Calculated properties

WO(SO4)2 (P21/c) was studied in r²SCAN+rVV10, where its atomic volume equals 13.4 Å^3/atom. Measurements on WO(SO4)2 (P21/c) find a volume of 13.77 Å³/atom (153 K, diffraction).
Within DFT-PBEsol, rhombohedral CuO₂Pd (R3̄m) is found to have an atomic volume of 10.9 Å^3/atom.
Within DFT-r2SCAN, orthorhombic CuHg₂InS₄ (Pmn2₁) (T/K = 300) is found to have a lattice thermal conductivity along the a axis within a single 100 nm grain of 1.3 W/(m K), a lattice thermal conductivity along the b axis within a single 100 nm grain of 0.61 W/(m K) and a c-axis κph within one 100 nm crystallite of 0.74 W/(m K).
monoclinic Ba₃Bi₄Sc₂ (C2/m) was studied in r²SCAN+rVV10, where its C11 equals 48.5 GPa, its C12 equals 18.6 GPa, its C13 equals 14.9 GPa, its C22 equals 54.7 GPa, its C23 equals 22.8 GPa and its C33 equals 44.6 GPa.
P4̄m2 InGaP₂(001) [zincblende (100)] with a Fm3̄m Al(100) overlayer, coincidence cell 3 was studied in r²SCAN+rVV10, where its smallest cross-interface atomic separation equals 2.47 angstrom and its potential step due to the interface dipole equals -0.145 eV.
Within r²SCAN+rVV10, monoclinic Ag₂As₂Cs₃K (Pm) is found to have a conduction-band density-of-states effective mass of 0.65 m_0, a CB effective density of states at 300 K of 1.3e+19 cm⁻³, a splitting between the lowest and second-lowest conduction bands of 0.37 eV, a hole effective mass mp* of 2.4 m_0, a m*_DOS,h of 2.4 m_0 and an effective density of states in the valence band at 300 K of 9.4e+19 cm⁻³.
Zn3Al2 (Fddd) was studied in DFT-r2SCAN, where its σ_abs/V for a small spherical nanoparticle in water at λ = 400–700 nm equals 3.7 μm²/μm³ and its σ_abs/V for a small spherical nanoparticle in water at λ = 700–1350 nm equals 2.6 μm²/μm³.
cubic Cs₂H₆RbY (Fm3̄m) was studied in an estimate of Ce³⁺'s light (r²SCAN+U ΔSCF and a learned potential's force constants), where its Ce(III) luminescence Stokes shift (est.) equals 0.24 eV and its estimated bandwidth of each component of the Ce³⁺ emission doublet at 300 K equals 319 meV.
barentsite (Na₇Al(CO₃)₂(HCO₃)₂F₄) was studied in GW (G0W0 from r²SCAN), where its computed energy gap equals 9.18 eV.
Within DFT-r2SCAN, Bi2MgO5 (Cmcm) is found to have a DOS at EF with SOC of 0.28 per eV per atom.
Within DFT-r2SCAN, La5RhGa2 (Pbam) is found to have an Im ε_inter at ħω = 0.5 eV of 75, an Im ε_inter at ħω = 0.75 eV of 57, an Im ε_inter at ħω = 1 eV of 38, an Im ε_inter at ħω = 1.25 eV of 31, an Im ε_inter at ħω = 1.5 eV of 23 and an Im ε_inter at ħω = 2 eV of 20.
Within DFT-HSE06, β′-MoO₃ is found to have a lattice thermal conductivity κa at 300 K (Boltzmann transport, HSE06 hybrid functional) of 7.51 W/(m K), a phononic thermal conductivity κph parallel to the crystallographic b axis at 300 K from the BTE at the HSE06 level of 3.08 W/(m K), a BTE-predicted c-direction phonon thermal conductivity κph at 300 K in HSE06 of 3.64 W/(m K), a Λ at κ_cum/κL = 0.5 (HSE06 phonon BTE, 300 K) of 4.1 nm, a mean phonon thermal conductivity κph at 300 K for isotopically pure material (Boltzmann transport, HSE06) of 4.80 W/(m K) and a 4ph share of the total scattering rate of heat-carrying phonons at 300 K (HSE06 phonon BTE) of 15.0 %.